DFT results

## YPbS2 (P4/mmm)
GGA-PBEsol results
compression modulus: 75 GPa

## B1 lanthanum monotelluride, at 1.5 GPa
GGA-PBEsol results
electron mean free path at 300 K: 6.387 nm

## AlCd<sub>2</sub>Li<sub>2</sub>P<sub>3</sub> (Imm2, No. 44)
r²SCAN results
highest hole effective mass in any crystal direction: 2.67 m_e
energy separation between the highest and second-highest valence bands at the VBM k-point: 0.16 eV
smallest splitting between the lowest and next conduction bands near the conduction band minimum: 0.65 eV
closest approach in energy of the top valence band to the next lower band around the VBM: 0.07 eV
mean effective mass m* of the heavier charge carrier: 0.40 m_e

## GdH<sub>6</sub>Li<sub>3</sub> (R-3, No. 148)
r2SCAN+rVV10 results
remark: the magnetic order is undecided
maximum magnetic moment on an individual atom: 6.83 μ_B
μ_0M_s: 0.76 T
energetic preference for ferromagnetism over the lowest-lying alternative ordering: 0.0 meV per magnetic atom

## IrSbTe (P213)
r2SCAN+rVV10 results
enthalpy of formation: -0.49 eV atom⁻¹

## Br<sub>2</sub>Na<sub>4</sub>O (I4/mmm, No. 139), P substituting for O (P<sub>O</sub>), 1 in 5
LDA results
calculated largest spacing between adjacent energy levels near the Fermi level: 1.276 eV
calculated electronic gap between occupied and empty levels: 0.000 eV

## LaNaO<sub>6</sub>Zr<sub>2</sub> (Imm2, No. 44)
HSE06@PBE results
calculated minimum direct energy gap: 5.799 eV

## zinc-blende Si<sub>0.5</sub>Ge<sub>0.5</sub>, -0.8% biaxial strain in the (001) plane
PET-OMat-S (machine-learned potential) results
remark: without LO-TO splitting
highest optical phonon frequency at Γ: 404 cm^-1
experiment: Si0.5Ge0.5 (diamond-type random alloy, Fd-3m): highest zone-centre phonon 490 cm⁻¹ (film, 300 K, Raman scattering)

## AgAuCs<sub>2</sub>I<sub>4</sub> (Cm, No. 8)
HSE06 results
calculated E<sub>gap</sub>: 3.30 eV

## IrNb (P4/mmm, No. 123)
PET-OMAD-S (machine-learned potential) results
Voigt–Reuss–Hill shear modulus: 92.67 GPa
Hill Young's modulus E<sub>H</sub>: 247.8 GPa
c<sub>11</sub>: 395.6 GPa
c<sub>12</sub>: 126.1 GPa
c<sub>13</sub>: 212.3 GPa
c<sub>33</sub>: 401.4 GPa
experiment: Young's modulus 268 GPa (L1_0)

## SrTl2In2 (I4/mmm)
r²SCAN results
maximum phonon frequency ω<sub>max</sub> at the Gamma point (no NAC): 167 cm^-1
min. optical phonon freq.: 23 cm^-1
vibrational frequency of strontium moving in phase with its own copies: 52 cm^-1

## AlInO<sub>3</sub> (R3m, No. 160)
r²SCAN results
enthalpy of formation: -2.54 eV atom⁻¹